{"formula": "CaRhAsO6", "sg": "P-31c", "xc": "DFT (r2SCAN)", "Curie temperature (Tc) [K]": 139, "molecular-field ordering temperature [K]": 273, "Weiss temperature θ_W [K]": 273, "total magnon bandwidth W_mag [meV]": 113, "D_sw [meV Å²]": 105, "exchange stiffness constant [pJ/m]": 0.77}
{"formula": "Mg2Cr3O8", "sg": "P-1", "xc": "r2SCAN+U", "Curie temperature (Tc) [K]": 112, "molecular-field ordering temperature [K]": 236, "Weiss temperature θ_W [K]": 234, "total magnon bandwidth W_mag [meV]": 112, "D_sw [meV Å²]": 58, "exchange stiffness constant [pJ/m]": 1.0}
{"formula": "CeCrTiO6", "sg": "P42nm", "xc": "r2SCAN+U", "Curie temperature (Tc) [K]": 41, "molecular-field ordering temperature [K]": 52, "Weiss temperature θ_W [K]": 52, "total magnon bandwidth W_mag [meV]": 21, "D_sw [meV Å²]": 64, "exchange stiffness constant [pJ/m]": 0.49}
{"formula": "F₆PdSb", "sg": "#225", "xc": "DFT (r2SCAN)", "Curie temperature (Tc) [K]": 419, "molecular-field ordering temperature [K]": 518, "Weiss temperature θ_W [K]": 518, "total magnon bandwidth W_mag [meV]": 339}
{"formula": "Ag₂F₇Zn₂", "sg": "#227", "xc": "DFT (r2SCAN)", "Curie temperature (Tc) [K]": 123, "molecular-field ordering temperature [K]": 183, "Weiss temperature θ_W [K]": 183, "total magnon bandwidth W_mag [meV]": 260}
{"formula": "Ag₂F₆Tc", "sg": "#136", "xc": "DFT (r2SCAN)", "Curie temperature (Tc) [K]": 2.2, "molecular-field ordering temperature [K]": 3.5, "Weiss temperature θ_W [K]": 3.5, "total magnon bandwidth W_mag [meV]": 1.3, "D_sw [meV Å²]": 2.3, "exchange stiffness constant [pJ/m]": 0.02}
{"formula": "SrLaTi2O6", "sg": "Pc", "xc": "r2SCAN+U", "Curie temperature (Tc) [K]": 17, "molecular-field ordering temperature [K]": 27, "Weiss temperature θ_W [K]": 27, "total magnon bandwidth W_mag [meV]": 34, "D_sw [meV Å²]": 29, "exchange stiffness constant [pJ/m]": 0.10}
{"formula": "YNi4Ag", "sg": "F-43m", "xc": "DFT (r2SCAN)", "Curie temperature (Tc) [K]": 191, "molecular-field ordering temperature [K]": 250, "Weiss temperature θ_W [K]": 250, "total magnon bandwidth W_mag [meV]": 548}
{"formula": "L12 Co₃V", "xc": "DFT (r2SCAN)", "Curie temperature (Tc) [K]": 860, "molecular-field ordering temperature [K]": 1050, "Weiss temperature θ_W [K]": -1620, "total magnon bandwidth W_mag [meV]": 790}
{"formula": "Co₆MgSc₁₂", "sg": "#204", "xc": "DFT (r2SCAN)", "Curie temperature (Tc) [K]": 186, "molecular-field ordering temperature [K]": 265, "Weiss temperature θ_W [K]": 265}
{"formula": "trippkeite As₂CuO₄", "xc": "DFT (r2SCAN)", "Curie temperature (Tc) [K]": 15, "molecular-field ordering temperature [K]": 37, "Weiss temperature θ_W [K]": 37, "total magnon bandwidth W_mag [meV]": 49, "D_sw [meV Å²]": 24, "exchange stiffness constant [pJ/m]": 0.09, "experimental value": "Curie temperature 7.4 K (by heat capacity, on randomly oriented crystals), Curie-Weiss temperature 39 K (from the magnetic susceptibility, on randomly oriented crystals)"}
{"formula": "MgMn4O4F6", "sg": "P1", "xc": "r2SCAN+U", "Curie temperature (Tc) [K]": 69, "molecular-field ordering temperature [K]": 170, "Weiss temperature θ_W [K]": -73}
{"formula": "NiF3", "sg": "R-3", "xc": "r2SCAN+U", "Curie temperature (Tc) [K]": 83, "molecular-field ordering temperature [K]": 98, "Weiss temperature θ_W [K]": 98, "total magnon bandwidth W_mag [meV]": 38, "D_sw [meV Å²]": 141, "exchange stiffness constant [pJ/m]": 1.3}
{"formula": "Mg6ZnCrO8", "sg": "P4/mmm", "xc": "DFT (r2SCAN)", "Curie temperature (Tc) [K]": 271, "molecular-field ordering temperature [K]": 581, "Weiss temperature θ_W [K]": 581}
{"formula": "Ag₅CoF₈", "sg": "#82", "xc": "r2SCAN+U", "Curie temperature (Tc) [K]": 20, "molecular-field ordering temperature [K]": 29, "Weiss temperature θ_W [K]": 14, "total magnon bandwidth W_mag [meV]": 23, "D_sw [meV Å²]": 22, "exchange stiffness constant [pJ/m]": 0.19}
{"formula": "Ba₂InIrO₆", "sg": "#225", "xc": "DFT (r2SCAN)", "Curie temperature (Tc) [K]": 181, "molecular-field ordering temperature [K]": 240, "Weiss temperature θ_W [K]": 240, "total magnon bandwidth W_mag [meV]": 95}